Calculated properties

In experiments on KBiS2 (R-3m), the band gap is 1.55 eV (powder, diffuse reflectance). We ran G0W0 with spin-orbit coupling on KBiS2 [No. 166] and found that its calculated band gap is 1.78 eV. When UCl3·6H2O [No. 13] is calculated with HSE06, the calculated band gap is 2.81 eV. We ran HSE06 on TlPF6 [R-3m] (+1.6% biaxial strain in the (0001) plane) and found that its calculated band gap is 7.37 eV. We ran r2SCAN+rVV10 on Rb2WS4 [No. 62] and found that its calculated band gap is 2.18 eV.